Within DFT-r2SCAN, Li2RuO3 (C2/m) is found to have an E_form of -1.71 eV per atom. Within DFT-r2SCAN, Mg2Zr2C (R-3m) is found to have a resistivity–mean free path product along the worst axis of 37.8 ×10⁻¹⁶ Ω m². Within DFT-r2SCAN, the Y_Ge–Va_O complex in hexagonal GeO2 is found to have a metastable (+/0) level relative to the valence band maximum of 2.75 eV. Pd5Bi2Se2 (C2/m) was studied in DFT-r2SCAN, where its distance between the nearest palladium and selenium atoms equals 2.44 Å, its minimum Pd–Pd interatomic distance equals 2.74 Å and its distance between the nearest palladium and bismuth atoms equals 2.75 Å. LuCuSi (P63/mmc) was studied in DFT-HSE06, where its calculated band gap Eg equals 0.00 eV. HfSnO4 (Cmmm) was studied in DFT-HSE06, where its ε∞ equals 3.96, its refractive index n equals 1.99, its birefringence equals 0.120, its R (below Eg) equals 0.110 and its electronic polarisability equals 8.80 Å³ per formula unit. Within DFT-r2SCAN, VRu3Si2 (P4/mmm) is found to have a Vzz at the V nucleus of 2.61 ×10²¹ V/m², a vanadium electric field gradient (EFG) asymmetry parameter of 0.00, a V quadrupolar coupling constant CQ (absolute value) of 3.28 MHz, a highest ν_NQR(V) of 0.702 MHz, a Vzz at the Si nucleus of -0.92 ×10²¹ V/m² and a silicon electric field gradient (EFG) asymmetry parameter of 0.00. Within GW (G0W0@PBEsol), Li2SnF6 (P321) ((10-10) biaxial strain, ε = -1%) (remark: doubtful: the cell may not be fully relaxed) is found to have a calculated minimum direct band gap of 9.652 eV. C9H7P3 (P-1) was studied in DFT (LDA) (remark: doubtful: it includes the strain energy of another functional's geometry), where its E_form equals 0.29 eV per atom. Within r2SCAN with HSE06 band edges, the O_P defect in PtSi3P2 (P1) (at (0.94, 0.56, 0.6) on Wyckoff site 1a, growth optimized to form this defect) is found to have an E_form (EF at midgap) of 2.45 eV. Within DFT-r2SCAN, NaAl3O6H2 (R-3m) is found to have an E_form of -2.57 eV per atom. Within DFT-r2SCAN, YRuVO6 (Pna21) is found to have an E_form of -2.47 eV per atom. BaGdAgTe2Se (Cmcm) was studied in r2SCAN+rVV10, where its average QTAIM atomic volume of Ag equals 21.5 Å^3, its average QTAIM atomic volume of Ba equals 27.7 Å^3, its average QTAIM atomic volume of Gd equals 18.3 Å^3, its average QTAIM atomic volume of Te equals 41.5 Å^3 and its average QTAIM atomic volume of Se equals 31.1 Å^3. Within DFT-r2SCAN, Ti3Ni2Si3 (Cmcm) is found to have an optical absorption per unit volume of a small spherical particle in water between 400 and 700 nm of 14 μm²/μm³ and an optical absorption per unit volume of a small spherical particle in water between 700 and 1350 nm of 5.3 μm²/μm³. HfFeGe (I4/mmm) was studied in DFT-r2SCAN, where its number of electrons in occupied 5d states per Hf atom equals 3.2, its normalized first moment of the occupied Hf 5d projected density of states about EF equals -2.34 eV, its number of electrons in occupied 3d states per Fe atom equals 6.7, its normalized first moment of the occupied Fe 3d projected density of states about EF equals -2.72 eV, its number of electrons in occupied 4s states per Ge atom equals 1.3 and its normalized first moment of the occupied Ge 4s projected density of states about EF equals -9.48 eV. stibiocolumbite (NbSbO4) was studied in DFT-HSE06, where its calculated band gap Eg equals 3.73 eV. In experiments on it, the band gap is 3.1 eV (powder). Within GW (G0W0@LDA), Zr3GeO8 (P-43m) (on the lattice of Zr3SnO8) is found to have a calculated band gap Eg of 5.52 eV. The (120) surface of Magnéli phase V4O7 (on: anion, u: V 2) was studied in r2SCAN+U with 2 eV on V, where its E_ads(H) on an anion equals -1.13 eV. Cs2InSn2Br7 (I4/mmm) was studied in r2SCAN+rVV10, where its In quadrupolar coupling constant CQ (absolute value) equals 0.861 MHz, its highest ν_NQR(In) equals 0.144 MHz, its Vzz at the Sn nucleus equals -0.61 ×10²¹ V/m² and its tin electric field gradient (EFG) asymmetry parameter equals 0.00. Within PBEsol+DMFT, Heusler Co2MnSb (Fm-3m) is found to have a largest paramagnetic-state d-shell local moment at long times of 3.599 μ_B and a maximum short-time (τ = 0) d-shell moment of 3.734 μ_B. Within r2SCAN+U, Mn3SnO8 (R-3m) is found to have a distance to the convex hull of 143 meV/atom, a density of 4.79 g/cm^3 and a formation energy with SOC of -1.728 eV per atom. CsSrSbBr6 (P312) was studied in r2SCAN+rVV10, where its volume per atom equals 42.0 Å3/atom. Within DFT-r2SCAN, Cu2MgSiSe3S (Cm) (remark: signs depend on the cell's orientation) is found to have a r42 of -1.22 pm/V, a r51 of 1.15 pm/V, a r23 of -0.74 pm/V, a r13 of 0.66 pm/V, a r33 of -0.35 pm/V and a r62 of 0.14 pm/V. Zn3N2 (R-3c) was studied in DFT-PBEsol, where its calculated band gap Eg equals 0.00 eV. In the lab, Zn3N2 (cubic anti-bixbyite, Ia-3) shows a band gap of 1.15 eV (film, optical transmittance and reflectance).